Task: estimate the DFT (r2SCAN) result for CaLa4Si3O13 [P63].
Answer: V/N 13.7 A^3/atom

Q: What does hybrid DFT (HSE06) give for Al4 Ge1 O8 [P2$_1$/c, #14]?
A: The V/N is 8.6 A^3/atom.

Task: estimate the DFT (r2SCAN) result for Ca2 Ir1 O6 Sn1 [P2$_1$/c, #14].
Answer: V/N 12.0 A^3/atom

Q: What does r²SCAN+SOC give for P1 W1 [I4$_1$md, #109]?
A: The V/N is 14.5 A^3/atom.
Experiment gives P1 W1 (Pnma) a volume of 14.39 Å³/atom (diffraction).